dhcp Nd (P63/mmc) by r²SCAN → volume per atom 35.6 Å3/atom; vs experiment: volume = 34.18 Å³/atom (diffraction)
Pb2ThSi2O8 (R-3m) by HSE → computed minimum direct band gap 5.19 eV
Hg2In4SeS7 (R3m), gap: HSE06, wavelength: 589, thickness: 500 by r²SCAN → computed Kane parameter Ep for the transition across the lowest direct bandgap 1.94 eV
B2 cobalt monoaluminide, uniaxially strained by +2% along [001], zero transverse strain by GGA-PBEsol → average nearest-neighbor distance 2.461 Å, minimum distance from Co to its nearest neighbors 2.461 Å, d_max from Co to its first coordination shell 2.461 Å
Ge4Te3I2 (Cm) by r2SCAN+rVV10 → ΔEf -0.12 eV/atom
BaMgPd (Pnma) by GGA-PBE → incompressibility 31 GPa
ThVF6 (Fm-3m) by r2SCAN+U (remark: the magnetic order is undecided) → maximum local magnetic moment 2.28 Bohr magnetons, volume magnetization μ0M 0.00 T, energetic preference for ferromagnetism over the lowest-lying alternative ordering 0.0 meV per magnetic atom
AlB2-type magnesium diboride, uniaxially strained by +1.6% along [0001], zero transverse strain by GGA-PBE → computed band gap 0.00 eV; vs experiment: unstrained MgB2 (P6/mmm): band gap = 0 eV (a metal, no gap)